First-principles data

crystal, symmetry, case, lab value, functional, remark, theoretical Eg [eV]
HfZrTc, Cmcm, -, -, r2SCAN, -, 0.00
Na2PtH2, I4/mmm, -, -, r2SCAN, -, 0.00
In2PAs, P-4m2, on the lattice of In2PSb, -, LDA, -, 0.00
WSeTe, P-6m2, -, -, GW (G0W0@LDA), doubtful, 0.96
CsAsF4, P2_1, -, -, G0W0 with spin-orbit coupling, -, 7.98
KSnP, P6_3/mmc, on the lattice of KZnP, -, HSE06, -, 0.00
ZB InP, -, at 6 GPa, "InP (zinc blende, F-43m) at ambient pressure: band gap = 1.34 eV (300 K)", GW (G0W0@PBE), -, 1.76
PbTa2V2O11, Cm, -, "band gap = 2.24 eV (powder, UV-vis diffuse reflectance)", DD-r2SCANH with spin-orbit coupling, -, 4.80
CsKPd, P63/mmc, -, -, HSE06, -, 0.64
CaPd2As2, I4/mmm, -, "band gap = 0 eV (ThCr2Si2 type, collapsed tetragonal, a metal, no gap)", PBE, -, 0.00
SbTaS2Se2, P-6m2, -1% uniaxial strain along [11-20], -, PBE+D3(BJ), -, 0.00
TlSr2BiS4, P2/c, -, -, r2SCAN+rVV10, -, 1.75
BeZn2P2, I-42d, -, -, HSE06, -, 1.27
RuCu2Al, F-43m, -, -, PBE, -, 0.00
Zn2SiO4, I-42d, -, "Zn2SiO4 (willemite, R-3): band gap = 5.4 eV", PBE, -, 2.64
LaAcO2Te, P4/mmm, -, -, r2SCAN, -, 2.50
Bi2O2Se, P-3m1, -, -, HSE06, -, 2.01
B2 TmCd, -, -, -, r2SCAN, 4f levels left out, 0.00
BiAuSCl2, Cmcm, -, -, HSE06, -, 2.16
TaW3C2N2, Pmm2, "+2% biaxial strain in the (001) plane, other dimensions held", -, PBEsol, -, 0.00
Ra2Rh5B4, Fmmm, -, -, r2SCAN, -, 0.00
antifluorite K2S, -, at 3 GPa, -, LDA, -, 2.46
MoAu3, Fm-3m, -, -, PBEsol, not the ground state, 0.00
La3Mg, Pm-3m, -, -, r2SCAN+rVV10, -, 0.00